CdZn36Mn2PtTe40 in P1 | r2SCAN meta-GGA | energy of formation: -0.54 eV/atom
PdY4Ge8 in #25 | r2SCAN meta-GGA | energy of formation: -0.69 eV/atom
MnCo3 in Pm-3m | r2SCAN meta-GGA | energy of formation: 0.03 eV/atom
FeCoYSiGe in #31, 2:2 superlattice | r2SCAN meta-GGA | energy of formation: -0.57 eV/atom
TcAuCu7Tl23Br48 in #2 | r²SCAN+U+rVV10 | energy of formation: -0.72 eV/atom
RuPt in Pmma | DFT (PBEsol) | energy of formation: 0.09 eV/atom
ordered In0.5Ga0.5VO3 in #12 | HSE06 hybrid DFT | energy of formation: -2.29 eV/atom
BaC2O4·H2O in #12 | r²SCAN+rVV10 | energy of formation: -1.74 eV/atom
Ba2MgB6O12 in R-3 | HSE06 hybrid DFT | energy of formation: -2.76 eV/atom
Ca2MgF6 in I4/mmm | PET-MAD-S 1.6 (machine-learned potential) | energy of formation: -3.97 eV/atom
Ga12CrY4 in #229 | r2SCAN meta-GGA | energy of formation: -0.54 eV/atom
MgSrTe2 in #14 | r²SCAN+rVV10 | energy of formation: -1.42 eV/atom
ordered W0.5Mo0.5Te2 in #38 | DFT-LDA (remark: doubtful: it includes the strain energy of another functional's geometry) | energy of formation: -0.18 eV/atom
RuSb4 in #20 | SevenNet-l3i5 (machine-learned potential) | energy of formation: -0.15 eV/atom
ordered Hf0.75Zr0.25N in #25 | OFR2 (remark: doubtful: it includes the strain energy of another functional's geometry) | energy of formation: -1.96 eV/atom
Ba2Cu3O5 in Cmmm | optPBE-vdW | energy of formation: -1.63 eV/atom
Ga2BNSb2 in Imm2 | r2SCAN meta-GGA | energy of formation: 0.14 eV/atom
germanium ditelluride (GeTe2) in #43 | r²SCAN+rVV10 | energy of formation: -0.01 eV/atom
Pt4SrBa8 in #12 | r2SCAN meta-GGA | energy of formation: -0.65 eV/atom
Hg3Cd3S2Se4 in #156 | PET-OMat-S (machine-learned potential) | energy of formation: -0.39 eV/atom
EuAl4 in I4/mmm | r2SCAN meta-GGA | energy of formation: -0.32 eV/atom
CaAg5 in P6/mmm | r2SCAN meta-GGA | energy of formation: -0.15 eV/atom
CdBaOSe in #186 | DFT (PBEsol) | energy of formation: -1.70 eV/atom
Y5Pd2Au in I4/mcm | r2SCAN meta-GGA | energy of formation: -0.69 eV/atom
Eu2H5 in #141 | r2SCAN meta-GGA | energy of formation: -0.59 eV/atom
α-aluminium oxide in #167 | r2SCAN meta-GGA | energy of formation: -3.29 eV/atom; vs measured: formation enthalpy -1669.8 kJ/mol (α, 298 K)
SnLaCa2N in #123 | r2SCAN meta-GGA | energy of formation: -1.16 eV/atom
zinc-blende CdSe in F-43m | vdW-DF3-opt2 | energy of formation: -0.56 eV/atom; vs measured: CdSe (P63mc): formation enthalpy -144.4 kJ/mol (298 K, third-law analysis of optical vapour pressures and published emf data)
BaAl2S4 in I422 | r²SCAN+rVV10 | energy of formation: -1.72 eV/atom
InAg2GeS4 in #82 | r2SCAN meta-GGA | energy of formation: -0.34 eV/atom
ordered SiTe0.25S0.75 in #31 | r²SCAN+rVV10 | energy of formation: 0.14 eV/atom
AuFe2CsBr8 in #12 | r²SCAN+U+rVV10 | energy of formation: -0.76 eV/atom